{"compound": "CdI2-type germanium disulfide", "method": "r²SCAN+rVV10", "average volume per atom [A^3/atom]": 20, "experiment": "GeS2 (I-42d): volume 22.88 Å³/atom (diffraction)"}
{"compound": "BaCu₃", "space_group": "Pmmn", "method": "r2SCAN", "average volume per atom [A^3/atom]": 21}
{"compound": "Mg₇Mn₅V₄O₁₆", "space_group": "R3m", "method": "r²SCAN+U", "average volume per atom [A^3/atom]": 10}
{"compound": "Nb₅Cr", "space_group": "P4/mmm", "method": "SCAN+rVV10", "average volume per atom [A^3/atom]": 17}
{"compound": "La₂AgCu", "space_group": "Amm2", "method": "HSE06", "average volume per atom [A^3/atom]": 28}
{"compound": "ScIr3B", "space_group": "Pm-3m", "method": "PBEsol", "average volume per atom [A^3/atom]": 14, "experiment": "volume 12.79 Å³/atom (diffraction)"}
{"compound": "ZrTi₃Sb₂P₂", "space_group": "P3m1", "method": "PBEsol", "average volume per atom [A^3/atom]": 18}
{"compound": "Y₂RePt₃Si₄", "space_group": "P4̄m2", "system": "under biaxial strain of +3% in the (001) plane", "method": "HSE06", "average volume per atom [A^3/atom]": 18}
{"compound": "RbHf₄Cl₅", "space_group": "P2/c", "method": "r²SCAN+rVV10", "average volume per atom [A^3/atom]": 24}
{"compound": "Na₂ZnF₄", "space_group": "I4/mmm", "method": "SG4", "average volume per atom [A^3/atom]": 14}
{"compound": "RuSn₄P₄", "space_group": "P1", "method": "PBEsol", "average volume per atom [A^3/atom]": 22}
{"compound": "Ti2SiSb3", "space_group": "P-4m2", "method": "r2SCAN", "average volume per atom [A^3/atom]": 20}
{"compound": "EuIr3Ge7", "space_group": "R-3c", "method": "r2SCAN", "average volume per atom [A^3/atom]": 17}
{"compound": "CaLa₄Y₅", "space_group": "C2/m", "method": "r2SCAN", "average volume per atom [A^3/atom]": 36}
{"compound": "MgNi₅As₄", "space_group": "Amm2", "method": "r²SCAN+rVV10", "average volume per atom [A^3/atom]": 14}
{"compound": "V₃Au₂", "space_group": "I4/mmm", "method": "r2SCAN", "average volume per atom [A^3/atom]": 15}